First-principles data

Crystal, Symmetry, Method, Volume [Å³ per atom], experimental value
PtSc, "P2₁3, cubic", r²SCAN, 18, PtSc (Pm-3m): volume 17.45 Å³/atom (diffraction)